We ran r2SCAN+rVV10 on 12R-PbI2 [R-3m] and found that its E_hull is 0.0 meV/atom, its cohesive energy (E_coh) is 2.73 eV atom⁻¹, its crystallographic density Dx is 6.01 g/cm³ and its formation energy per atom including spin-orbit coupling is -0.644 eV atom⁻¹. Experimentally, PbI2 (CdI2 type, P-3m1) has a formation enthalpy of -0.6059 eV/atom (298 K). Experimentally, PbI2 (P-3m1) has a cohesive energy of 1.97 eV per atom and a density of 6.16 g/cm³ (specific gravity).
We ran r2SCAN on Mg2GeO4 [Fd-3m] and found that its mean vibrational wavenumber of the Mg sublattice is 358 cm^-1, its mean vibrational wavenumber of the Ge sublattice is 299 cm^-1 and its mean vibrational wavenumber of the O sublattice is 491 cm^-1.
When CdP2 [I4122] is calculated with r2SCAN, the ordinary index of refraction no (E ⊥ c) is 3.039 and the n (E ∥ c) is 3.358. Experiment gives CdP2 (P43212) a refractive index of 3.422 (single crystal, at 632.8 nm, in the basal plane, 293 K) and a refractive index of 3.281 (single crystal, at 632.8 nm, along c, 293 K).
We ran r2SCAN on ZrBi2Sb [Cmc21] and found that its bulk modulus B is 69 GPa.
When C16H13N3 [P-1] is calculated with r2SCAN+rVV10, the calculated band gap is 2.10 eV.
We ran r2SCAN on La3Ru2Ga7 [Cmmm] and found that its ωp is 2.29 eV, its rms Fermi velocity ⟨v_F²⟩^(1/2) is 2.85 ×10⁵ m/s, its product of resistivity and mean free path is 31.0 ×10⁻¹⁶ Ω m², its minimum plasma energy ħω_p is 2.15 eV, its max. plasma freq. is 2.55 eV and its resistivity × MFP along the best axis is 26.6 ×10⁻¹⁶ Ω m².
When Mn3Sn2Se2 [R-3m] is calculated with r2SCAN, the bulk modulus B is 46 GPa.
We ran r2SCAN+U on RbBaPuO4 [I4mm] and found that its absolute value of eQV_zz/h at the barium nucleus is 45.5 MHz and its highest NQR transition frequency for Ba is 22.7 MHz.
We ran HSEsol on the (11-20) surface of ScInS2 [P63/mmc] (3.7 Å film) and found that its surface electron affinity χ is 3.08 eV.
When Ca6Au5Bi [Cmmm] is calculated with r2SCAN, the ωp is 3.93 eV, the rms Fermi velocity ⟨v_F²⟩^(1/2) is 5.45 ×10⁵ m/s, the product of resistivity and mean free path is 19.1 ×10⁻¹⁶ Ω m², the minimum plasma energy ħω_p is 3.35 eV, the max. plasma freq. is 4.50 eV and the resistivity × MFP along the best axis is 14.9 ×10⁻¹⁶ Ω m².
When Li4Ga3Si3O12Cl [P-43n] is calculated with r2SCAN shifted to the HSE06 gap, the photon energy at which the direct absorption coefficient reaches 10 μm⁻¹ is 7.24 eV, the α_direct at λ = 589 nm is 0.00 per μm and the ideal PCE at 0.5 μm absorber thickness (direct transitions only) is 0.0 %.
When TaCo6Ti5 [Cmmm] (pressure: 5 GPa) is calculated with PBEsol+DMFT, the maximum long-time d-shell magnetic moment in the paramagnetic phase is 0.432 μB, the maximum equal-time d-shell moment is 1.622 μB and the mass enhancement factor is 1.576.
We ran r2SCAN on Cu2FeGeS4 [I-42m] (calculated at 600 K) and found that its lattice thermal conductivity along the a axis within a single 100 nm grain is 2.5 W m⁻¹ K⁻¹, its lattice thermal conductivity along the b axis within a single 100 nm grain is 2.5 W m⁻¹ K⁻¹ and its lattice contribution to the thermal conductivity along c within one grain of size 100 nm is 2.2 W m⁻¹ K⁻¹.
We ran r2SCAN+U on Mn5Si3O12 [I41/a] and found that its average Bader volume per Mn atom is 9.0 Å³, its average Bader volume per Si atom is 2.9 Å³ and its average Bader volume per O atom is 12.8 Å³.
We ran r2SCAN+rVV10 on a PtSn(10-10)/AlB2-type YSi2(10-11) junction and found that its interface separation energy is 1.55 J/m^2, its d_min (film–substrate) is 2.43 angstrom and its V_CPD is 0.40 eV.
When holes in Ca2GaTaO6 [P21/c] is calculated with r2SCAN with spin–orbit coupling (remark: The holes are so heavy that they may hop rather than move in bands, which the calculation assumes), the S (900 K, doping 1e+18 cm⁻³) is 930 uV/K, the S (900 K, doping 1e+19 cm⁻³) is 732 uV/K, the S (900 K, doping 1e+20 cm⁻³) is 534 uV/K and the S (900 K, doping 1e+21 cm⁻³) is 338 uV/K.